Tables give the atomic electron affinity of sodium as 0.55 eV. The measured atomic electron affinity of platinum is 2.13 eV. Tables give the atomic electron affinity of gallium as 0.30 eV. The atomic electron affinity of calcium is 0.025 eV. Tables give the atomic electron affinity of cesium as 0.47 eV. The measured atomic electron affinity of antimony is 1.05 eV.